DFT results

hybrid DFT (HSE06) run on GaO(OH) [I41md] finished: computed least direct gap = 4.83 eV [experimental value: GaO(OH) (Pnma): band gap 4.9 eV (nanostructure, UV-vis absorption)]
DFT-PBE run on Co5O8 [F-43m] finished: volume = 10.0 Å³ per atom
hybrid DFT (HSE06) run on AgInS2 (silver indium sulfide) [R-3m] finished: computed band gap = 0.91 eV [experimental value: AgInS2 (phase not stated): band gap 1.9 eV]
DFT (r2SCAN) run on hexagonal cadmium telluride, started as Cmc21 finished: elastic constant C33 = 70.58 GPa, elastic constant C44 = 11.40 GPa, energy relative to the wurtzite structure = 0.00 meV/atom, Poisson's ratio (Hill average) = 0.349, longitudinal speed of sound in a polycrystal = 3.220 km/s, transverse speed of sound in a polycrystal = 1.550 km/s [experimental value: CdTe (F-43m): longitudinal speed of sound 3.08 km/s; CdTe (zincblende, F-43m): Poisson's ratio 0.41, transverse speed of sound 1.7 km/s (300 K)]
r²SCAN+rVV10 run on Rb2MgCrCl6 [Cmmm] (remark: the magnetic order is undecided) finished: largest atomic moment = 3.43 μB, magnetisation = 0.19 T, size of the spin polarisation at Fermi level = 100 %, lead of parallel spins over the best other order = 2.4 meV per magnetic atom
DFT-PBEsol run on Cu3Al [P6_3/mmc] finished: phonon-limited resistivity at 300 K along the best direction = 3.33 μΩ cm, ratio of the highest to the lowest resistivity by direction = 1.47, phonon-limited resistivity at 77 K by Ziman's formula = 0.59 μΩ cm, rise of the phonon-limited resistivity with temperature at 300 K = 0.372 % per K, Drude lifetime of the electrons at 300 K = 17.6 fs, plasma energy in PBEsol = 8.13 eV
DFT-PBE run on W3CoB3 [Cmcm] finished: density = 14.70 g/cm³, energy above competing phases = -11 meV/atom, cohesive energy = 7.44 eV/atom, states at Fermi level = 0.41 per eV per atom
r²SCAN+rVV10 run on Cs2TiO2F2 [Imm2] finished: density = 4.92 g/cm³, cohesive energy = 5.08 eV/atom
DFT-PBEsol run on hcp rhenium [P6_3/mmc] finished: density of states within about 0.2 eV of the Fermi level = 0.783 states/eV per atom, Drude plasma energy (mean over directions) = 7.720 eV, Drude plasma energy (in the basal plane) = 7.096 eV, Drude plasma energy (along c) = 8.837 eV, resistivity times mean free path, ρλ (mean over directions) = 5.833 10⁻¹⁶ Ω m², resistivity times mean free path, ρλ (in the basal plane) = 6.877 10⁻¹⁶ Ω m²
DFT-PBEsol run on rhombohedral Bi [R-3m] finished: elastic constant C44 = 10.74 GPa, Poisson's ratio (Hill average) = 0.334, longitudinal speed of sound in a polycrystal = 2.409 km/s, transverse speed of sound in a polycrystal = 1.202 km/s, elastic Debye temperature = 123.5 K [experimental value: C44 11.5 GPa (at 290 K, by ultrasonic pulse echo overlap, on a single crystal), Poisson's ratio 0.33 (isotropic), longitudinal speed of sound 2.18 km/s (polycrystal, 293 K), transverse speed of sound 1.1 km/s (293 K, isotropic solid), Debye temperature 120 K (rhombohedral, calorimetric)]
r²SCANh run on CuFeO(PO4) [Pnma] finished: net moment = 0.00 μB per atom
DFT-PBEsol run on Be4SeS3 [P-43m] finished: shear modulus (Hill average) = 62.57 GPa, Young's modulus (Hill average) = 153.0 GPa, highest zone-centre vibration of the computed cell = 657.6 cm⁻¹, energy of mixing from BeSe and BeS in the F-43m structure = 11.68 meV/atom, Poisson's ratio (Hill average) = 0.222, longitudinal speed of sound in a polycrystal = 7.702 km/s
DFT (r2SCAN) run on CeB6 (cerium hexaboride) [Pm-3m] finished: density = 4.83 g/cm³, energy above competing phases = -72 meV/atom, cohesive energy = 6.46 eV/atom, states at Fermi level = 0.34 per eV per atom [experimental value: density 4.8 g/cm³ (nominal MB6, borothermal reduction, pycnometry)]
r²SCAN+rVV10 run on La2GeI2 [P-4m2] finished: density = 5.76 g/cm³, energy above competing phases = 348 meV/atom, cohesive energy = 4.23 eV/atom, states at Fermi level = 0.44 per eV per atom
BEEF-vdW run on TiNiGe [Pnma] finished: energy of formation = -0.63 eV per atom
DFT (r2SCAN) run on RbBi2F7 [Pmmn] finished: net moment = 0.00 μB per atom
r²SCAN+rVV10 run on RbMnP [P4/nmm] finished: volume = 24.1 Å³ per atom
DFT (r2SCAN) run on Ga3AlS4 [P2_1/m] finished: net moment = 0.00 μB per atom
DFT-PBE run on hcp lutetium, at 8 GPa (remark: doubtful) finished: mean Fermi velocity = 3.248 10⁵ m/s
BEEF-vdW run on CaBr2F8 [P4/mcc] finished: net moment = 0.00 μB per atom
r²SCAN, for the best-conducting or the mean polarisation run on PtZnSi [F-43m] finished: energy of the lowest plasmon for the best-conducting or the mean polarisation = 17.07 eV
DFT (LDA) run on Ag2InSn [P4/mmm] finished: volume = 19.7 Å³ per atom
PW91 run on zinc-blende cadmium selenide [F-43m], -1.6% uniaxial strain along [001] finished: hole mass (harmonic mean over directions) = 0.131 m_e, energy relative to the unstrained cell = 0.631 meV/atom, uniaxial stress, positive in tension = -0.372 GPa [experimental value: unstrained CdSe (P63mc): hole mass 0.6 m_e]
DFT-PBEsol run on half-Heusler LiMgAs, at 5 GPa finished: volume = 17.9 Å³ per atom
DFT-PBEsol run on InGaN2 [R3m] finished: volume = 13.4 Å³ per atom
DFT-PBEsol run on HfZrC2 [I41/amd] finished: density of states within about 0.2 eV of the Fermi level = 0.140 states/eV per atom
DFT (r2SCAN) run on BaPd4As4 [I4/m] finished: density = 7.11 g/cm³, energy above competing phases = 154 meV/atom, cohesive energy = 3.83 eV/atom, states at Fermi level = 0.62 per eV per atom
DFT-PBEsol run on NbTa3 [P4/mmm], on the lattice of NbMo3 finished: mean distance to the nearest neighbour = 2.738 Å, mean distance from the Ta site to its 8 nearest neighbours = 2.738 Å
DFT-PBEsol run on GaAlP2 [P3m1], +2% uniaxial strain along [0001] finished: shear modulus (Hill average) = 47.94 GPa, Young's modulus (Hill average) = 120.0 GPa, elastic constant C11 = 153.4 GPa, elastic constant C12 = 53.12 GPa, elastic constant C13 = 34.89 GPa
DFT-PBE run on NaHF2 [R-3m] finished: energy of formation = -2.25 eV per atom [experimental value: formation enthalpy -906 kJ/mol (298 K)]
DFT-PBEsol run on Cu4Mn3O8 [P2/m] finished: volume = 11.7 Å³ per atom
DFT-PBE run on Cs4Na3LiSi2O8 [P1] finished: computed band gap = 3.30 eV